* P2-CoNaO2, temperature: 300: Boltzmann equation in r²SCAN+U Tr(κph)/3 at 300 K from the phonon Boltzmann equation at the r2SCAN+U level 40.00 W/m·K, relative contribution of phonon coherences to the lattice thermal conductivity at 300 K (BTE, r2SCAN+U) 0.0 % [experimental value: CoNaO2 (R-3m): thermal conductivity 37 W/(m K) (in the basal plane, 300 K)]
* CsNi2CoO6 (P-31m), temperature: 300: Boltzmann equation in r²SCAN+U Tr(κph)/3 at 300 K from the phonon Boltzmann equation at the r2SCAN+U level 46.01 W/m·K, relative contribution of phonon coherences to the lattice thermal conductivity at 300 K (BTE, r2SCAN+U) 1 %